Computed values

- rhombohedral Sc₂YAl₂N₅ [R3m, no. 160]: evGW@r2SCAN theoretical band gap 1.30 eV
- monoclinic RuBrCl₃ [C2/m, no. 12]: HSE theoretical band gap 1.92 eV
- GaAl2Bi3 [Imm2]: GGA-PBEsol theoretical band gap 0.00 eV
- tetragonal Nb₅Ga₂Si [I4/mcm, no. 140]: GGA-PBEsol theoretical band gap 0.00 eV
- monoclinic ordered Na₀.₅Li₀.₅AuF₄ [C2/m, no. 12], +3.6% biaxial strain in the (001) plane, other dimensions held: r²SCAN theoretical band gap 2.73 eV
- rock-salt YC: HISS+SOC theoretical band gap 0.00 eV
- monoclinic Li₄IrTcO₆ [C2, no. 5]: HSE theoretical band gap 1.92 eV
- Li4Ta3NbO12 [R3]: HSE theoretical band gap 5.21 eV [measured: LiNb0.25Ta0.75O3 (alloy, R3c): band gap = 4.18 eV (diffuse reflectance)]
- Zr3Ti3Sn2 [P-6m2], 1 + 1 superlattice: BEEF-vdW theoretical band gap 0.00 eV
- tetragonal TaWCo₄Al₂ [P4/mmm, no. 123]: GGA-PBEsol theoretical band gap 0.00 eV
- SrLaCuSbO6 [Pc]: HSE theoretical band gap 3.69 eV
- tetragonal Li₃UO₄ [I4/mmm, no. 139]: HISS theoretical band gap 5.14 eV